* CoAlO2 (space group R-3m): r²SCAN theoretical band gap 0.00 eV
* Ca₃HgTi₄O₁₂ (space group No. 11): r2SCANh theoretical band gap 3.54 eV
* BaNdCuO₂(BO₃) (space group No. 100): r²SCAN (remark: 4f levels left out) theoretical band gap 0.55 eV
* D019 Ni₃In, (112̄0)-plane biaxial strain: +4.5%: vdW-DF theoretical band gap 0.00 eV [experimental value: unstrained Ni3In (P63/mmc): band gap 0 eV (a metal, no gap)]